DFT results

zinc-blende ZnS (F-43m), Cl on S's site next to Cl on S's site; HSE06; net spin moment at charge +2 0 μB
monoclinic CrP2O7 (P2_1/c, #14); r2SCAN+U; formation energy per atom -2.3 eV atom⁻¹
rhombohedral MgSnGe2O6 (R3, #146); HSE06; theoretical E_g 4.0 eV
trigonal CaPbCr2O8 (P-3m1, #164); r2SCAN; conduction-band effective mass 1.80 m0
hexagonal Ca3CrN3 (P6_3/m, #176); r2SCAN; cell volume per atom 16 Å3/atom [experiment: Ca3CrN3 (Cmcm): volume 15.72 Å³/atom (diffraction)]
SrPtSb-type BaPtAs; RPA@r2SCAN; formation energy per atom -1.1 eV atom⁻¹
RaSe2 (C2/c); r2SCAN+rVV10; cell volume per atom 35 Å3/atom
trigonal CaPd2AgZn2 (P-3m1, #164); AM05; DOS near E_F (about ±0.2 eV) 0.404 states/eV per atom